The electron affinity is 0.53 eV for vanadium and 0.68 eV for chromium.